DFT results

formula, space group, method, result, measured
molybdenum rhenium selenide MoRe₂Se₄, "P1̄, #2", DFT-HSE06, theoretical direct band gap 1.89 eV, -
cesium lutetium zinc oxide CsLuZnO₃, "Cmcm, #63", DFT-HSE06, theoretical direct band gap 4.39 eV, -
lithium iron oxide Li₂FeO₃, "Fdd2, #43", DFT-HSE06, theoretical direct band gap 2.37 eV; density ρ 3.85 g cm⁻³, -
Ba3Sc2WO9, P-3m1, DFT-HSE06, theoretical direct band gap 4.06 eV; density ρ 6.60 g cm⁻³; signed distance to the hull of all other phases (positive above) -43 meV per atom, -
LiTiBO₄, "I4̄, #82", DFT-HSE06, theoretical direct band gap 5.87 eV, -
K₂NbO₃Cl, "Aem2, #39", DFT-HSE06, theoretical direct band gap 3.98 eV, -
potassium magnesium arsenide KMg₄As₃, "R3̄m, #166", DFT-HSE06, theoretical direct band gap 1.57 eV, -
thallium platinum selenide TlPt₂Se₃, "P3̄m1, #164", DFT-HSE06, theoretical direct band gap 0.99 eV; density ρ 9.74 g cm⁻³; signed distance to the hull of all other phases (positive above) -49 meV per atom, -
KMnCl3, Pm-3m, r2SCAN+U+rVV10, theoretical direct band gap 4.84 eV, -
strontium magnesium arsenide SrMg₅As₄, "P2/m, #10", DFT-HSE06, theoretical direct band gap 1.84 eV, -
manganese niobium oxide MnNbO₄, "I4₁md, #109", DFT-PBE, theoretical direct band gap 0.97 eV, -
wurtzite-derived Zn₃MoN₄, -, DFT-HSE06, theoretical direct band gap 3.56 eV, -
NaHF(BF₄), "Pc, #7", DFT-HSE06, theoretical direct band gap 10.17 eV, -
(PH₃S)(PH₃Se), "P1̄, #2", r2SCAN+D4, theoretical direct band gap 3.00 eV, -
AgBe2InTe4, I-4, DFT-HSE06, theoretical direct band gap 1.66 eV, -
trigonal Y₂O₂S, -, DFT-HSE06, theoretical direct band gap 4.41 eV, -
Zn4BeTe5, I-4, DFT-HSE06, theoretical direct band gap 2.72 eV, -
Na2NpO4, Cmmm, DFT-r2SCAN, theoretical direct band gap 1.62 eV, -
lithium aluminum phosphide Li₃AlP₂, "Cmce, #64", r2SCANh, theoretical direct band gap 2.35 eV; density ρ 1.87 g cm⁻³; signed distance to the hull of all other phases (positive above) -82 meV per atom, "band gap 2.75 eV (orthorhombic, approximate value); Li3AlP2 (orthorhombic): density 1.9 g/cm³"
sodium calcium niobium sulfide NaCaNbS₄, "Pnma, #62", DFT-HSE06, theoretical direct band gap 3.25 eV, -
cesium mercury chloride Cs₂Hg₅Cl₁₂, "C2/m, #12", DFT-HSE06, theoretical direct band gap 3.76 eV, -
UO₂Br₂, "Pmna, #53", DFT-HSE06, theoretical direct band gap 3.22 eV, -
ThMnSbN, "P4/nmm, #129", r2SCAN+rVV10, theoretical direct band gap 0.83 eV, -
Li₂GeO₃, "C2/m, #12", r2SCAN0, theoretical direct band gap 8.25 eV; density ρ 4.56 g cm⁻³, "Li2GeO3 (Cmc21): optical gap 6.0 eV, density 3.5 g/cm³ (single crystal, 293 K, ultrasonic velocity)"
MoO₃·2H₂O, "P2₁, #4", DFT-HSE06, theoretical direct band gap 3.54 eV, -
Ba2CdSb2, Cmc21, DFT-HSE06, theoretical direct band gap 1.03 eV; density ρ 5.46 g cm⁻³, -
La₃ONSe₂, "C2/m, #12", DFT-HSE06, theoretical direct band gap 2.86 eV; density ρ 5.90 g cm⁻³; signed distance to the hull of all other phases (positive above) 6 meV per atom, -
Zn₂(BO₃)(OH), "P2₁, #4", DFT-r2SCAN, theoretical direct band gap 3.77 eV, "band gap 5.33 eV (powder, 295 K, diffuse reflectance)"
K2HfO3, P63/mcm, DFT-r2SCAN, theoretical direct band gap 3.73 eV, -
chromium molybdenum oxide CrMoO₃, "R3̄, #148", r2SCANh, theoretical direct band gap 2.08 eV; density ρ 6.27 g cm⁻³, -
Rb₃NbSe₂S₂, "Fmm2, #42", DFT-HSE06, theoretical direct band gap 2.93 eV, -
ZnBr3Cl, P3112, r2SCAN+rVV10, theoretical direct band gap 1.67 eV, -